{"compound": "CrRu5Al4", "space_group": "P4/mmm", "method": "r²SCAN", "average volume per atom [Å³ per atom]": 13}
{"compound": "Cd4SiS6", "space_group": "Cc, #9", "method": "r²SCAN", "average volume per atom [Å³ per atom]": 23, "measured": "volume 22.78 Å³/atom (diffraction)"}
{"compound": "Sc2HfZr3Al6", "space_group": "P1, #1", "method": "r²SCAN", "average volume per atom [Å³ per atom]": 19}
{"compound": "Y2HfIn3", "space_group": "P4/mmm, #123", "method": "r2SCAN+SOC", "average volume per atom [Å³ per atom]": 24}